Computed values

We ran DFT-PBEsol on CsNaPdH2 (I4mm, No. 107) and found that its volume is 21.6 Å³/atom. Experimentally, unstrained RuSn2 (I4/mcm) has a volume of 19.37 Å³/atom (diffraction). When RuSn2 (I4/mcm, No. 140) ((100) plane strained biaxially by -1.6%) is calculated with DFT-r2SCAN, the volume is 19.2 Å³/atom. When MFM-300(V(IV)) (C16H6O10V2) is calculated with r2SCAN+rVV10, the volume is 19.6 Å³/atom. When Ba2TlTaO6 (Fm-3m) (-0.8% uniaxial strain along [001]) is calculated with r2SCANh, the volume is 14.8 Å³/atom.